PBEsol predicts that rhombohedral KSmSe2 in R-3m, no. 166 has an atomic volume of 29.6 Å³/atom.
PBE0 gives tetragonal BaCuF4 in P4/mbm, no. 127 an atomic volume of 16.5 Å³/atom. As measured, BaCuF4 (Cmc21) has a volume of 14.46 Å³/atom (diffraction).
PBEsol gives monoclinic ordered Hg0.4Zn0.6S0.6Te0.4 in Cm, no. 8 an atomic volume of 24.6 Å³/atom.
PBEsol predicts that rutile-type RuO2 (-1.5% biaxial strain in the (110) plane) has an atomic volume of 10.1 Å³/atom. In experiments on unstrained RuO2 (P42/mnm), the volume is 10.46 Å³/atom (diffraction).
PET-MAD-S 1.6+D3(BJ) (machine-learned potential) gives Be2Zn3Se4Te in Imm2 an atomic volume of 21.1 Å³/atom.
PBEsol predicts that hexagonal Cr3N in P6_322, no. 182 has an atomic volume of 9.9 Å³/atom.
r2SCAN-L predicts that tetragonal BaAg2Te2 in I4/mmm, no. 139 has an atomic volume of 29.6 Å³/atom.
PET-OMat-S (machine-learned potential) predicts that rhombohedral V3C2 in R-3c, no. 167 has an atomic volume of 10.3 Å³/atom.